tetragonal Rb4TlBr5 (rubidium thallium bromide) [I4/m, #87] / r2SCAN+rVV10 shifted to the HSE06 gap / refractive index at long wavelengths: 1.72 / electronic permittivity: 2.96 / refractive index at 589 nm: 1.76 / birefringence at long wavelengths: 0.011 / birefringence at 589 nm: 0.017 / Abbe number: 25
tetragonal CsEuAg2Te4 (cesium europium silver telluride) [P4mm, #99] / r2SCAN+rVV10 / states at the Fermi level per eV per atom of its element (Ag 4d): 0.033 / states at the Fermi level per eV per atom of its element (Eu 5d): 0.046 / states at the Fermi level per eV per atom of its element (Eu 4f): 2.29 / states at the Fermi level per eV per atom of its element (Te 5s): 0.008 / states at the Fermi level per eV per atom of its element (Te 5p): 0.19
interface between Ta2C and SiGe (110) / DFT (r2SCAN) / interface energy: 1.24 J/m²
Tl2ScSbTe4 [P2/m] / r2SCAN+rVV10 / gap slope with pressure: -99.7 meV/GPa / calculated gap slope with log volume: 3.77 eV / calculated least direct gap slope with log volume: 3.79 eV / hydrostatic bulk modulus: 37.8 GPa
trigonal ordered Ba0.25Ca0.75Al2 [P3m1, #156] / HISS+SOC / density of states within about 0.4 eV of the Fermi level: 0.370 states/eV per atom
cubic Sc-Au-Zn compound ScAu2Zn [Fm-3m, #225], (110) slab, t_film = 6.9 Å / optPBE-vdW / work function: 4.12 eV
SiO2 (001) (P4_12_12) on a NaInS2 (10-14) (R-3m) substrate / r2SCAN+rVV10 / shortest distance across: 2.10 Å
Hg2InBr [Cmcm] / r2SCAN+rVV10 / states at the Fermi level: 0.11 per eV per atom
cubic Laves phase LuIr2 / r2SCAN, intrinsic part, bands filled at 300 K / spin Hall conductivity in r2SCAN with the spin along its own flow: 0 ħ/e S/cm / spin Hall conductivity in r2SCAN: -248 ħ/e S/cm
tetragonal Pt-Zn-Ga compound Pt9Zn2Ga [P4/mmm, #123] / DFT (r2SCAN) / plasma frequency: 5.36 eV / rms Fermi velocity: 4.57 ×10⁵ m/s / resistivity times mean free path: 8.70 ×10⁻¹⁶ Ω m² / lowest plasma frequency: 4.82 eV / highest plasma frequency: 5.61 eV / resistivity times mean free path along best axis: 7.94 ×10⁻¹⁶ Ω m²
tetragonal Fe5AlB2 (iron aluminum boride) [I4/mcm, #140] / r2SCAN with spin-orbit coupling, self-consistent / self-consistent anisotropy constant K in r2SCAN: -0.84 MJ/m³ / self-consistent anisotropy energy per magnetic atom in r2SCAN: -0.086 meV
tetragonal MgMnRh2C (magnesium manganese rhodium carbide) [P4/mmm, #123] / r2SCAN + spin-orbit coupling / magnetic anisotropy constant: -1.14 MJ/m³ / magnetic anisotropy energy: -0.46 meV per magnetic atom
amorphous Ta0.83Al0.17Ox / r2SCAN+rVV10 (remark: a learned potential made the glass) / harmonic heat capacity (500 K): 0.376 J/(g K) / harmonic heat capacity (600 K): 0.391 J/(g K)
tetragonal Na5CoO2S [P4/mmm, #123], (100) slab, outermost layer Na3CoO2, subsurface Na2S, from the bulk band edges / DFT (r2SCAN) / surface ionization energy: 3.06 eV
rhombohedral Ba6H8S [R-3, #148] / DFT (r2SCAN) / electrons outside the atoms per formula unit: 0.11
monoclinic Li2Sr2ScGaN4 [P2_1, #4] / DFT (r2SCAN) / energy of formation: -0.98 eV per atom
monoclinic Co3AsO8 [C2/m, #12] / r2SCAN+U / electron mass (at 13° from the normal to the ab plane): 3.3 m_e / electron mass (at 13° from a): 4.0 m_e / electron mass (along b): 5.2 m_e
tetragonal CaMgSi2Al [I-4m2, #119] / DFT-PBEsol / lowest optical phonon at the zone centre (negative if imaginary): 149.2 cm⁻¹ / resistivity from phonons at 300 K (in the basal plane): 31.70 μΩ cm / resistivity from phonons at 300 K (along c): 12.38 μΩ cm / electron-phonon coupling constant λ: 0.481 / electrons' mean free path at 300 K: 7.208 nm
P63/mmc Mg3BN3(10-12) on Pnma GeS(100) / r2SCAN+rVV10 / shortest distance across: 1.91 Å
YZrInGa [P4mm] / TPSS / density of states within about 0.2 eV of the Fermi level: 0.891 states/eV per atom
P42/mnm Ti2N(111) on P-4m2 AlInAs2(112) [zincblende (110)] / r2SCAN+rVV10 (remark: this method failed a lab check: work of separation) / work of separation: 2.38 J/m²
RbLiCd3O4 [Cm] / DFT-PBEsol / shortest distance between two atoms: 1.962 Å
triclinic C15H16O5 [P-1, #2] / r2SCAN+rVV10 / mean Bader charge (C): 0.33 e / mean Bader charge (H): 0.05 e / mean Bader charge (O): -1.17 e
Na3LiPu2S6 [C2/m] / DFT (r2SCAN) / effective density of valence states at 300 K: 4.7e+19 per cm³ / distance to the next valence band of its spin: 0.09 eV / distance to the valence top of the other spin: 0.83 eV
tetragonal HfGeTe [P4/nmm, #129], p-type conduction / HSE06 + spin-orbit coupling / highest power factor over relaxation time (900 K): 2.3 ×10¹⁰ W/(m K² s)
TiNbO4 [I41md] / r2SCAN+U (remark: with a line 99% as strong at 284 cm⁻¹) / frequency of the strongest infrared line: 78 cm⁻¹
hexagonal Ti5Si3 (titanium silicide) [P6_3/mcm, #193], Ag_Ti center (8-fold site), 1 out of 30 / PET-MAD-S 1.6 (machine-learned potential) / substitution energy: 2.50 eV
ScRu3Sn2 [P-3m1], 99Ru Mössbauer spectrum / DFT (r2SCAN) / mean isomer shift against Ru metal: -0.65 mm/s
rhombohedral KNaSn2Cl6 (potassium sodium tin chloride) [R3, #146] / vdW-DF3-opt2 / calculated widest gap near the Fermi level: 2.692 eV / calculated gap between filled and empty levels: 2.692 eV
monoclinic C6H8F12N4Ta2 [P2_1/c, #14] / r2SCAN+rVV10 / nearest neighbours (N–H): 1.02 Å / nearest neighbours (C–H): 1.08 Å / nearest neighbours (C–C): 1.40 Å / nearest neighbours (H–F): 1.73 Å / nearest neighbours (Ta–F): 1.89 Å
γ-Au9In4 / DFT (r2SCAN) / volume: 18.9 Å³ per atom [lab value: volume 18.34 Å³/atom (diffraction)]
monoclinic PdN2F3 [C2/m, #12] / r2SCAN+rVV10 / energy of formation: -0.91 eV per atom